OFR2 gives tetragonal In2AlSb3 [I4/mmm] (under uniaxial strain of -3% in the [110] direction) a mean density of states in a window of roughly ±0.2 eV centred on EF of 0.568 states/eV per atom.
r²SCAN+rVV10 predicts that monoclinic CsGaBr3 [P2_1/c] has an effective hole mass parallel to b of 1.7 m_e and a c-axis hole effective mass of 13 m_e.
r²SCAN+rVV10 gives SrLaAgSe2S [Cmcm] a bulk modulus divided by modulus of rigidity of 2.10, a longitudinal acoustic velocity of 3.89 km/s, a shear wave velocity of 2.10 km/s, an average sound velocity of 2.34 km/s, a Debye temp. of 235 K and a minimum phonon thermal conductivity of 0.51 W/(m K).
HSE06 gives a Cu(Ti) center in rhombohedral BaTiO3 [R3m] (remark: further charges may be stable) a ZPL for capture of a valence-band hole (initial charge state -3) of 3.02 eV, a Franck-Condon shift dFC for capture of a hole by a center of charge -3 of 0.83 eV, a ⟨ħω⟩ (h⁺ capture, initial q = -3) of 74 meV, a lower-bound estimate of the Huang–Rhys parameter S for hole trapping in charge state -3 of 11.2, a ΔEb (classical, nonradiative hole capture, q = -3) of 1.44 eV and a PL peak position for radiative hole capture by the -3 charge state of 2.19 eV.
r2SCAN gives cubic Ta26Ge [Im-3m] (without spin polarization) a theoretical density of 16.35 g/cc, a cohesion energy of 7.81 eV atom⁻¹ and a total DOS at the Fermi energy of 1.182 per eV per atom.
r2SCAN gives hexagonal VMoRh6 [P-6m2] an electric field gradient (EFG) Vzz at vanadium nuclei of -1.45 ×10²¹ V/m², a V quadrupolar asymmetry parameter ηQ of 0.00, an unsigned quadrupole coupling constant (QCC) of V of 1.82 MHz, a highest-frequency V NQR line of 0.391 MHz, an electric field gradient (EFG) Vzz at molybdenum nuclei of -2.43 ×10²¹ V/m² and a Mo quadrupolar asymmetry parameter ηQ of 0.00.
r2SCAN gives PbYbCuSe3 [Pnma] a computed electronic band gap of 0.00 eV.
r2SCAN gives Cs2AgBiCl6 double perovskite a theoretical density of 4.17 g/cc, a decomposition energy (negative if stable) of -18 meV/atom and a cohesion energy of 3.02 eV atom⁻¹.
r2SCAN predicts that orthorhombic CaThB8 [Cmmm] has a N(EF) of 0.16 per eV per atom.
r²SCAN with HSE06 band edges predicts that Fe on Ti's site in CaTiSiO5 [C2/c] (remark: further charges may be stable) has a (+1/0) charge transition level above the VBM of 1.48 eV, a (+1/0) charge transition level below the CBM of 3.21 eV, a (0/−1) charge transition level above the VBM of 2.30 eV, a (0/−1) charge transition level below the CBM of 2.39 eV, a (−1/−2) charge transition level above the VBM of 4.18 eV and a (−1/−2) charge transition level below the CBM of 0.50 eV.
r2SCAN gives La4Ni3Au [Pmm2] a bandwidth of hyperbolic dispersion of 0.00 eV and an average interband ε₂ between 800 and 2500 nm of 29.
HSEsol predicts that orthorhombic TaPt2 [Immm] (at p = 3 GPa) has a computed electronic band gap of 0.00 eV.
HSE06 + SOC gives tetragonal SrAlGeF [P4/nmm] a Sa (undoped, 300 K) of 35 μV K⁻¹, a Sa (undoped, 600 K) of 50 μV K⁻¹ and a Sa (undoped, 900 K) of 51 μV K⁻¹.
r²SCAN+rVV10 gives amorphous Ta88Sc12 oxide (remark: a learned potential made the glass) a mean Born effective charge (BEC) on oxygen atoms of -2.45 e, a mean Born effective charge (BEC) on scandium atoms of 4.15 e and a mean Born effective charge (BEC) on tantalum atoms of 6.06 e.
PBEsol, from the optical spectrum predicts that tetragonal CaY2O2 [I4/mmm] (wavelength: 1550, thickness: 10) has an intraband plasma frequency of 2.87 eV.
r2SCAN gives a Ga(Zn) center (site 4 of 4) in monoclinic HgZn2Te3 [Pm] (1/8 substitution) a substitution energy of 1.09 eV.
r2SCAN predicts that tetragonal FeCoRhPt [I-4m2] has a worst-axis ρ0λ of 10.4 ×10⁻¹⁶ Ω m² and a spin polarization of the current of 44 %.
PBEsol predicts that orthorhombic Sr2Ni3 [Immm] has a mean density of states in a window of roughly ±0.2 eV centred on EF of 0.648 states/eV per atom, a VRH shear modulus G of 28.83 GPa, an isotropic Young's modulus in the Voigt–Reuss–Hill (VRH) scheme of 74.54 GPa, a Drude plasma energy ħω_p averaged over directions of 2.927 eV, an orientationally averaged ρλ figure of merit of 19.52 10⁻¹⁶ Ω m² and a Poisson's ratio (Hill) of 0.293.
r²SCAN+U gives monoclinic LaU2O7 [P2_1/m] a formation energy relative to the convex hull of 49 meV/atom and a theoretical density of 8.87 g/cc.
r²SCAN+rVV10 gives monoclinic NiBi2 [C2/m] an rms vibrational amplitude of Ni in the a direction at 298 K of 0.117 Å, a b-axis RMS displacement of Ni at 298 K of 0.091 Å, a root-mean-square displacement of nickel along the c axis at 298 K of 0.112 Å, an rms vibrational amplitude of Bi in the a direction at 298 K of 0.105 Å, a b-axis RMS displacement of Bi at 298 K of 0.104 Å and a root-mean-square displacement of bismuth along the c axis at 298 K of 0.108 Å.
r²SCAN with HSE06 band edges predicts that O vacancy in Ba2SrWO6 [C2/m] (site 8j at 0.04 0.27 0.32) (remark: further charges may be stable) has a no. of unpaired e⁻ (charge +2) of 0.00 and a no. of unpaired e⁻ (charge +1) of 1.
PBEsol predicts that theta-Al2O3 (at p = 4.5 GPa) has a minimum optical phonon frequency ω_min at the Γ point (imaginary modes negative) of 185.0 cm⁻¹, a lattice thermal conductivity at room temperature, averaged over x, y and z of 39.82 W/(m K) and a lattice thermal conductivity (κxx + κyy + κzz)/3 at room temperature with one isotope per element of 39.89 W/(m K). Experiment gives Al2O3 (R-3c) at ambient pressure a thermal conductivity of 30 W/(m K) (300 K).
r²SCAN+rVV10 predicts that CH5N5O6PbS [P-1] has an O 2p PDOS per atom integrated over occupied states of 4.5 and a DOS-weighted average of E − E_VBM over occupied O 2p states of -3.96 eV.
r²SCAN+D3(BJ) gives HfTi2Te6 [P-31m] a cell parameter a of 6.669 Å, a lattice parameter c of 6.608 Å, a theoretical density of 6.783 g/cc, a mean nearest-neighbour (NN) spacing of 2.788 Å and an average interlayer distance d of 6.608 Å.